DFT results

## NaDyS2 (R-3m, No. 166)
r²SCAN results
remark: 4f moments left out
magnetic moment per atom: 0.00 Bohr magnetons per atom

## BaCd2P2 (P-3m1, No. 164)
MS2 results
computed minimum direct energy gap: 1.249 eV
observed: band gap = 1.46 eV (powder, photoluminescence)

## Na2Ti2Bi2O (I4/mmm, No. 139)
PBEsol+DMFT at 600 K with a fixed double counting, paramagnetic results
DMFT spectral gap in the paramagnetic state: 0.0 eV
DMFT quasiparticle mass enhancement m*/m_b: 1.5
γ_DMFT per f.u.: 16.1 mJ/(mol K²)
max. local √⟨m_z²⟩ (DMFT): 1.58 μ_B
largest long-time local moment (z component, paramagnetic DMFT): 0.4 μ_B

## TlBeF3 (P2_1/m, No. 11)
HSE results
computed VBM–CBM gap: 4.86 eV

## Ti2CuH3 (I4/mmm, No. 139)
r²SCAN results
remark: the magnetic order is undecided
largest local moment: 0.34 μ_B
J_s: 0.00 T
absolute spin polarisation at the Fermi level: 0.0 %
energy gain of the FM state over the most stable alternative spin configuration: -3 meV per magnetic atom

## Ni3AgIn2 (P-6m2, No. 187)
MACE-MPA-0 (machine-learned potential) results
compression modulus: 91 GPa

## ZrO(ClO2)2 (P4bm, No. 100)
r2SCAN+rVV10 results
enthalpy of formation: -1.14 eV/atom

## BaAg2S2 (P-3m1, No. 164)
HSE results
computed VBM–CBM gap: 1.96 eV

## MgZn2O3 (I4/mmm), -1.5% uniaxial strain along [001]
rigid-ion Morse (force field) results
V/N: 9.1 Å³ per atom

## Ta4OsFe2Ir (R-3m, No. 166), -3.6% strain applied along the [0001] axis
GGA-PBE results
V/N: 15.4 Å³ per atom

## CsSbSe2 (Cm, No. 8)
r2SCAN with spin-orbit coupling results
fraction of the CBM spin texture along a single axis (r2SCAN): 86 %
CBM spin splitting (r2SCAN): 8 meV
fraction of the valence-band-edge spin texture along a single axis (r2SCAN): 98 %
VB-edge spin splitting Δ_v from r2SCAN: 5 meV
Rashba coupling strength α_R at the bottom of the conduction band in r2SCAN: 0.39 eV Å

## Tl-1212 (TlBa2CaCu2O7)
r2SCAN+rVV10 results
enthalpy of formation: -1.89 eV/atom

## AlB2-type scandium diboride
r²SCAN results
cell parameter a: 3.147 Å
unit-cell parameter c: 3.533 Å
mass per unit volume: 3.649 g/cm^3
average distance from each atom to its closest neighbor: 2.056 Å
observed: a = 3.148, c = 3.515 Å (298 K), density = 3.665 g/cm³ (AlB2 type, calculated from lattice constants, X-ray)

## orthorhombic germanium selenide, 2D slab, 2 ML
DFT-LDA results
cleaving energy: 0.47 J/m^2

## Ca6Sn2Ge (P-62m, No. 189)
r²SCAN results
enthalpy of formation: -0.72 eV/atom

## Pt3Au (Pm-3m, No. 221)
PET-OMAD-S (machine-learned potential) results
modulus of rigidity (Hill average): 40.05 GPa
Young's modulus (Voigt–Reuss–Hill average): 113.8 GPa
highest Gamma-point phonon wavenumber of the calculated cell: 186.3 cm-1
mixing energy relative to Pt and Au in the Fm-3m structure: 53.13 meV per atom
Hill-averaged Poisson ratio: 0.420
longitudinal wave speed c_L in a polycrystal: 3.729 km s⁻¹

## rock-salt RbBr (Fm-3m)
GGA-PBEsol results
V/N: 40.1 Å³ per atom
observed: volume = 40.65 Å³/atom (diffraction)

## tolovkite (IrSbS)
r²SCAN results
enthalpy of formation: -0.59 eV/atom

## Rb2LiGaF6 (Fm-3m)
r²SCAN results
mean energy of the filled rubidium p states: -6.14 eV

## Rb3BP2 (Immm, No. 71)
r2SCAN+rVV10 results
mass per unit volume: 2.82 g/cm^3
energy relative to competing phases: 18 meV per atom
atomisation energy per atom: 3.17 eV/atom

## WVN2 (P-6m2, No. 187)
r²SCAN results
V/N: 9.4 Å³ per atom

## Cr3SeCl7 (P3m1, No. 156), u: 7.0, double counting: following, kelvin: 600
PBEsol+DMFT at 600 K with U = 7 eV results
magnetic-ion share of the DMFT DOS at the gap edge where that share is smaller (0 if gapless or if a wide band sets the gap): 62 %

## TbNiGa2 (Cmcm, No. 63)
GGA-PBE results
V/N: 17.6 Å³ per atom

## ScIn2P3S12 (I-4, No. 82)
r2SCAN+rVV10 results
enthalpy of formation: -0.63 eV/atom

## Lu4O5I2 (R-3m, No. 166)
r²SCAN results
magnetic moment per atom: 0.00 Bohr magnetons per atom

## LuNiGe2 (Cmcm, No. 63)
r²SCAN results
magnetic moment per atom: 0.00 Bohr magnetons per atom

## rubidium tetrathiotungstate (Rb2WS4) (Pnma, No. 62)
r2SCAN+rVV10 results
enthalpy of formation: -1.17 eV/atom

## LuTaO4 (P-4m2), at 3 GPa
GGA-PBEsol results
lowest zone-center optical phonon frequency (negative if imaginary): -134.7 cm-1

## WCoSi (F-43m, No. 216)
r2SCAN+rVV10 results
mass per unit volume: 10.74 g/cm^3
energy relative to competing phases: 366 meV per atom
atomisation energy per atom: 6.08 eV/atom
electronic DOS g(E_F): 1.08 per eV per atom

## AlIrAgCu (P3m1, No. 156)
r²SCAN results
lowest zone-center optical phonon frequency (negative if imaginary): 59.84 cm-1

## CaPbLa2I4 (Imm2, No. 44)
r²SCAN results
enthalpy of formation: -1.45 eV/atom

## MoSeTe (R3m, No. 160), 2D slab, 1-layer slab
DFT-LDA results
cleaving energy: 0.32 J/m^2